Simulation summary

formula & symmetry & system & method & remark & result & expt. \\
\hline
C34H32CoN6O6 & P-1 & - & r2SCAN+rVV10 & - & CBM effective mass 5.40 m₀ & - \\
GaVO3 & Cmcm & at 600 K & r2SCAN+U & - & median mean free path of heat-carrying phonons 13 nm; median group velocity of heat-carrying phonons 4.0 km s⁻¹; median relaxation time τ of the heat carriers 3.2 ps & - \\
Cd1 Pb1 S4 Si1 & P2_12_12_1 & - & r2SCAN+rVV10 & - & lattice contribution to the thermal conductivity at 300 K, maximized over direction (Boltzmann equation, r2SCAN functional) 0.55 W/m-K & - \\
hauerite (MnS2) & Pa-3 & - & DFT-PBE & - & V/N 18.0 A^3/atom & volume = 18.76 Å³/atom (diffraction) \\
Cu1 Fe3 & Pm-3m & - & DFT (r2SCAN) & - & D_calc 8.08 g/cm3; energy above the convex hull of competing phases 119 meV atom⁻¹; cohesive energy 4.35 eV atom⁻¹; density of states at the Fermi level 1.00 per eV per atom & - \\
trigonal IrGe4(0001) on trigonal Hf2N2S(0001) & - & - & r2SCAN+rVV10 & - & shortest interatomic distance across the interface 1.95 angstrom & - \\
Ga1 Pt4 Sn1 & P4/mmm & - & hybrid DFT (HSE06) & - & V/N 17.8 A^3/atom & - \\
C14H10ClN3S2 & P2_1 & - & r2SCAN+rVV10 & - & mean atoms-in-molecules (AIM) basin volume for C 10.2 Å³; mean atoms-in-molecules (AIM) basin volume for H 6.0 Å³; mean atoms-in-molecules (AIM) basin volume for N 16.8 Å³; mean atoms-in-molecules (AIM) basin volume for S 25.6 Å³; mean atoms-in-molecules (AIM) basin volume for Cl 27.9 Å³ & - \\
Co1 Os3 Sb4 Ta3 Ti1 & R3m & - & DFT (r2SCAN) & - & net magnetization 0.00 μB per atom & - \\
Cu5SnSi & P4/mmm & - & PET-OMat-S (machine-learned potential) & - & V/N 14.3 A^3/atom & - \\
Hg2 Mg1 S1 Se2 & P3m1 & - & DFT (r2SCAN) & - & D_calc 7.772 g/cm3; average nearest-neighbor distance 2.759 angstrom; a-axis lattice constant 3.947 angstrom; unit-cell parameter c 9.745 angstrom; average nearest-neighbor distance at the 6-coordinate Hg site 2.847 angstrom & - \\
Hf3Mo2Au & P4/mmm & - & DFT (r2SCAN) & - & C11 238 GPa; C12 139 GPa; C13 120 GPa; C33 228 GPa; C44 44.5 GPa; C66 53.6 GPa & - \\
Hf4PdGa & I422 & - & DFT (r2SCAN) & - & real part ε1 of the complex permittivity for 633 nm light -8.5; imaginary dielectric function ε2(633 nm) 17 & - \\
Ti2GaN MAX phase & - & - & r2SCAN with the coupling to phonons & - & Sommerfeld coefficient γ (r2SCAN, SOC-corrected where applicable) 5.03 mJ/(mol K²) & - \\
Cu3 In2 Sc2 & R-3m & - & MACE-MPA-0 (machine-learned potential) & - & V/N 18.5 A^3/atom & - \\
Cs1 Hg2 I8 Mn1 & P-1 & - & r2SCAN+U+rVV10 & - & DOS at EF 0.55 per eV per atom & - \\
(010)-oriented Mo1 O7 Re1 Tl1 surface & Cmc2_1 & - & r2SCAN+U+rVV10 & - & specific surface energy 0.26 J/m^2 & - \\
As1 Bi1 Te3 & Cm & - & PET-OMat-S+D3(BJ) (machine-learned potential) & without LO-TO splitting & highest phonon wavenumber at q = 0 (without LO–TO splitting) 200 cm^-1 & - \\
Au1 Ge2 Te4 & P-42m & - & r2SCAN+rVV10 & - & calculated E_gap 0.00 eV & - \\
Al1 Ir1 Li1 Nb1 & P-42m & (100) biaxial strain, ε = +0.8% & DFT (r2SCAN) & - & unit-cell parameter c 6.121 angstrom; D_calc 8.904 g/cm3; average nearest-neighbor distance 2.622 angstrom; minimum first-shell coordination distance d_min of Al 2.607 angstrom; distance from Al to its farthest first-shell neighbor 3.143 angstrom; out-of-plane strain ε⊥ for the (100) orientation -0.810 % & - \\
Ga1 Sn5 & Cmmm & - & DFT (r2SCAN) & - & Ga 4s partial density of states at the Fermi level per eV per Ga atom 0.11; Ga 4p partial density of states at the Fermi level per eV per Ga atom 0.32; Sn 5s partial density of states at the Fermi level per eV per Sn atom 0.087; Sn 5p partial density of states at the Fermi level per eV per Sn atom 0.42 & - \\
K6GeBr8 & R-3 & - & r2SCAN+rVV10 shifted to the HSE06 gap & - & photon energy at which the direct absorption coefficient reaches 1 μm⁻¹ 4.59 eV; calculated absorption edge offset above Eg 0.08 eV; photon energy at which the direct absorption coefficient reaches 10 μm⁻¹ 4.59 eV; α_dir(589 nm) 0.00 per μm; ideal PCE at 0.5 μm absorber thickness (direct transitions only) 0.0 % & - \\
Ag1 Cs2 I6 La1 & P-3m1 & - & MACE-MPA-0 (machine-learned potential) & - & ΔEf -1.46 eV atom⁻¹ & - \\
Au3 Ga1 Se4 Zn1 & P2 & - & r2SCAN+rVV10 & - & V/N 24.1 A^3/atom & - \\